DFT results

Experiment gives ZnTe (F-43m) a band gap of 2.26 eV. With HSE06, changed by as much as spin-orbit coupling changes the semilocal one, we obtain for zinc-blende ZnTe (on the r2SCAN+rVV10 structure) a calculated band gap of 2.05 eV.
With N12-SX, we obtain for Hg3PbS4 (space group P-43m) a calculated band gap of 1.26 eV.
With HSE06, we obtain for CaCu2SnS4 (space group I-42m) a calculated band gap of 1.86 eV.
With M06-2X, we obtain for Ba2Cu2STeSe (space group Cm) (+2% biaxial strain in the (001) plane) a calculated band gap of 3.99 eV.